Computed values

| Formula | Space group | Case | Theory | Remark | Result | measured |
|---|---|---|---|---|---|---|
| Cr4FeCuSe8 | No. 216 | - | r2SCAN meta-GGA | - | 4p-projected electron count per Se site in the occupied bands 4.7; occupied Se 4p band center relative to the valence band maximum -3.34 eV | - |
| Y2N | No. 164 | - | r2SCAN+rVV10 | metallic, and in good metals electrons carry most of the heat | B/G 2.01; longitudinal wave velocity 5.26 km/s; transverse wave speed cT 2.88 km/s; average elastic wave velocity vm 3.21 km/s; ΘD 346 K; minimum lattice thermal conductivity κ_min 0.81 W/m·K | - |
| AlBe3AgCu5 | No. 99 | - | r2SCAN meta-GGA | - | V/N 11 Å³ per atom | - |
| GaO | Imm2 | - | r2SCAN meta-GGA | signs depend on the cell's orientation | NLO coefficient d31 -3.09 pm/V; NLO coefficient d32 -2.32 pm/V; NLO coefficient d33 0.55 pm/V | - |
| Nb2TeO8 | C2/m | - | r2SCAN meta-GGA | - | minimum Nb–O interatomic distance 1.81 Å; minimum Te–O interatomic distance 1.90 Å | - |
| triazidoheptazine(10-12) slab | No. 176 | - | r2SCAN+rVV10 | - | surface energy 0.1 J/m2 | - |
| α-tungsten trioxide | No. 130 | -1.5% axial strain in the [110] direction | r2SCAN meta-GGA | - | lowest Γ-point phonon frequency excluding acoustic modes (imaginary reported as negative) -124.2 1/cm | - |
| SnGa3Zn3 | No. 194 | - | r2SCAN meta-GGA | - | Drude plasma energy ħΩ_p 6.89 eV; square root of the mean-square Fermi velocity 9.95 ×10⁵ m/s; electrical resistivity times electron MFP 11.1 ×10⁻¹⁶ Ω m²; ħω_p,min 6.35 eV; largest intraband plasma frequency 7.86 eV; electrical resistivity times electron mean free path (ρ·λ) for transport along the best axis 8.89 ×10⁻¹⁶ Ω m² | - |
| vacancy-ordered double perovskite Rb2TeCl6 | Fm-3m | - | r2SCAN+rVV10 | - | Vzz at the Rb nucleus 0.00 ×10²¹ V/m²; Vzz at the Te nucleus 0.00 ×10²¹ V/m²; Vzz at the Cl nucleus 15.2 ×10²¹ V/m²; asymmetry parameter η of the Cl EFG tensor 0.00; abs(CQ) for Cl 30.1 MHz; position of the highest-frequency peak in the chlorine NQR spectrum 15.0 MHz | quadrupole coupling = 30.3 MHz (for Cl, for ³⁵Cl, by solid-state NMR, on a powder) |
| MoW6Zr | No. 123 | - | r2SCAN meta-GGA | - | shear modulus of elasticity 122 GPa; E 319 GPa; ν 0.31; mass per unit volume 16.3 g/cm³; hydrostatic bulk modulus 273 GPa; universal anisotropy factor AU 0.09 | - |
| Al5Pt4Y2 | No. 69 | - | r2SCAN meta-GGA | - | D(EF) with spin-orbit interaction 0.33 per eV per atom; atomization energy per atom with SOC 5.33 eV/atom | - |
| MoTaNb2 | No. 12 | - | DFT (PBEsol) | - | intrinsic resistivity at 300 K 11 uOhm cm | - |
| sodium metaphosphate | No. 2 | N dopant on an O site, Wyckoff site 2i, x = 0.13, y = 0.91, z = 0.24 | r2SCAN with HSE06 band edges | further charges may be stable | (0/-) CTL above the VBM 2.60 eV; (0/-) CTL below the CBM 4.60 eV | - |
| Ga6Cu6Hf | No. 71 | - | r2SCAN meta-GGA | - | spectral position of the reflectivity minimum 480 nm; minimum reflectance of the dip 55 % | - |
| Al2BaGeS6 | No. 1 | - | r2SCAN meta-GGA | - | average Ba Bader charge 1.60 e; average Al Bader charge 2.34 e; average Ge Bader charge 1.42 e; average S Bader charge -1.28 e | - |
| La2YAlC | P4/mmm | - | r2SCAN meta-GGA | - | color coordinate L* 77; a* value -2; b* value 5; metric chroma C*ab 6 | - |
| Cu2CsI3 | No. 63 | - | B3LYP | it relaxed far from the starting structure | heat of formation -0.9 eV/atom | - |
| LiNbO2 | R3m | - | r2SCAN meta-GGA | - | rms displacement of Li along c at 298 K 0.097 Å; r.m.s. amplitude of thermal vibration of Li transverse to the c-axis at T = 298 K 0.130 Å; rms displacement of Nb along c at 298 K 0.053 Å; r.m.s. amplitude of thermal vibration of Nb transverse to the c-axis at T = 298 K 0.045 Å; rms displacement of O along c at 298 K 0.066 Å; r.m.s. amplitude of thermal vibration of O transverse to the c-axis at T = 298 K 0.065 Å | - |
| K2AmCl8 | C2/m | - | r2SCAN+rVV10 | - | electron band mass 46.00 m_e | - |
| Al2Mg2CaN4 | No. 8 | T = 600 K | r2SCAN meta-GGA | - | lattice thermal conductivity (κl) along [100] 5.0 W/m·K; κph ∥ b 8.4 W/m·K; LTC along the c-axis 5.1 W/m·K | - |
| MoVAlO7 | No. 62 | - | r2SCAN meta-GGA | - | position of the strongest infrared absorption band 912 1/cm; intensity of the strongest IR band 1262 km/mol; total infrared intensity 9712 km/mol; highest longitudinal-optic (LO) polar mode frequency 1093 1/cm | - |
| YTe2 | No. 129 | - | r2SCAN + spin-orbit coupling | The undoped crystal's own electrons and holes change the coefficient by 10 μV/K or more up to 10²⁰ per cm³ at 300 K, up to 10²¹ at 600 K and up to 10²¹ at 900 K, and the second set's often at heavier doping and lower temperature too. Those values hang on the overlap, and on giving electrons and holes the same relaxation time. r2SCAN can close a real gap | conductivity-to-relaxation-time ratio (undoped, a direction, 300 K) 690 ×10¹⁸ per Ω m s; conductivity-to-relaxation-time ratio (undoped, a direction, 600 K) 680 ×10¹⁸ per Ω m s; conductivity-to-relaxation-time ratio (undoped, a direction, 900 K) 680 ×10¹⁸ per Ω m s | - |
| RaMg2As2O8 | No. 148 | - | r2SCAN meta-GGA | - | average Bader volume of Ra 28.8 Å³; average Bader volume of Mg 4.5 Å³; average Bader volume of As 7.5 Å³; average Bader volume of O 15.3 Å³ | - |
| VLi4I6F | No. 8 | - | r2SCAN+U+rVV10 | - | energy above the convex hull 69 meV per atom; mass per unit volume 4.08 g/cm³; SOC-corrected formation energy -1.327 eV/atom | - |